Laboratory data

NaC4ON5H2 (P21/c, 52 atoms per cell, 200 K, diffraction) was studied experimentally, and its volume of the conventional unit cell equals 718.2 Å³.

As measured, ZnH6C2S2O6 (Cc, Z = 4, 295 K, diffraction) is found to have a volume of the conventional unit cell of 719.3 Å³.

C9H7N2O (P-1, Z = 2, 293 K, diffraction) was studied experimentally, and its volume of the conventional unit cell equals 365.4 Å³.

Ca2Si (Pnma, 12 atoms per cell, powder, diffraction) was studied experimentally, and its volume of the conventional unit cell equals 335.2 Å³.

K3Sb2Au3 (R-3m, hexagonal axes, Z = 3, diffraction) was studied experimentally, and its volume of the conventional unit cell equals 715.9 Å³.

As measured, Ba2Tl7Au (Pnma, Z = 4, diffraction) is found to have a volume of the conventional unit cell of 1189 Å³.

As measured, BaZnF4 (Cmc21, 24 atoms per cell, 10 K, diffraction) is found to have a volume of the conventional unit cell of 354.9 Å³.

As measured, ZrSi2 (Cmcm, 12 atoms per cell, diffraction) is found to have a volume of the conventional unit cell of 199.5 Å³.

As measured, Co2GeO4 (spinel, Fd-3m, Z = 8) is found to have a volume of the conventional unit cell of 575.4 Å³.

Fe3Pt (Pm-3m, Z = 1) was studied experimentally, and its volume of the conventional unit cell equals 51.77 Å³.

As measured, CaGeO3 (P-1, Z = 6, diffraction) is found to have a volume of the conventional unit cell of 429.3 Å³.

NiPbF6 (R-3, hexagonal axes, 24 atoms per cell, diffraction) was studied experimentally, and its volume of the conventional unit cell equals 329.1 Å³.

FeSb (NiAs type, P63/mmc, Z = 2) was studied experimentally, and its volume of the conventional unit cell equals 75.97 Å³.

As measured, CuC6N5H4 (P-1, Z = 2, 293 K, diffraction) is found to have a volume of the conventional unit cell of 339.3 Å³.

As measured, Ag2PS3 (P21/c, 72 atoms per cell, diffraction) is found to have a volume of the conventional unit cell of 1506 Å³.

Hg2Cl2 (I4/mmm, 8 atoms per cell) was studied experimentally, and its volume of the conventional unit cell equals 218.9 Å³.

As measured, Ge2Sb2Te5 (HCP, P-3m1, Z = 1) is found to have a volume of the conventional unit cell of 264.8 Å³.

HfN (NaCl type, Fm-3m, Z = 4) was studied experimentally, and its volume of the conventional unit cell equals 91.12 Å³.

KMgF3 (Pm-3m, 5 atoms per cell, 293 K, powder X-ray diffraction) was studied experimentally, and its volume of the conventional unit cell equals 63.54 Å³.

As measured, LuNiO3 (P21/c, Z = 4, diffraction) is found to have a volume of the conventional unit cell of 206.3 Å³.

As measured, Y3Ga5O12 (cubic, Ia-3d, 160 atoms per cell) is found to have a volume of the conventional unit cell of 1850 Å³.

As measured, LaRu4P12 (filled skutterudite, Im-3, Z = 2, 300 K, synchrotron diffraction) is found to have a volume of the conventional unit cell of 523.8 Å³.

NiAl2O4 (spinel, Fd-3m, 56 atoms per cell, powder, 294 K, quenched from 1673 K, X-ray diffraction) was studied experimentally, and its volume of the conventional unit cell equals 521.9 Å³.

As measured, PbSb2O6 (P-31m, 9 atoms per cell, single crystal, single-crystal X-ray diffraction) is found to have a volume of the conventional unit cell of 130.4 Å³.

UBe13 (NaZn13 type, Fm-3c, 112 atoms per cell, powder, 250 K, neutron diffraction) was studied experimentally, and its volume of the conventional unit cell equals 1080 Å³.

HoAuSn (MgAgAs type, F-43m, 12 atoms per cell, X-ray powder diffraction) was studied experimentally, and its volume of the conventional unit cell equals 290.6 Å³.

FeV2O4 (Fd-3m, Z = 8, powder XRD) was studied experimentally, and its volume of the conventional unit cell equals 602.4 Å³.

PuRu2 (Fd-3m, 24 atoms per cell, diffraction) was studied experimentally, and its volume of the conventional unit cell equals 417.2 Å³.

As measured, Rb3Au7 (Cmmm, Z = 2, diffraction) is found to have a volume of the conventional unit cell of 537.7 Å³.

Cr (Im-3m, 2 atoms per cell, 293 K, X-ray diffraction) was studied experimentally, and its volume of the conventional unit cell equals 24 Å³.

As measured, LiTl (β-brass type, Pm-3m, Z = 1, powder, Guinier X-ray diffraction) is found to have a volume of the conventional unit cell of 40.47 Å³.

As measured, YGa6 (P4/nbm, 14 atoms per cell, diffraction) is found to have a volume of the conventional unit cell of 267 Å³.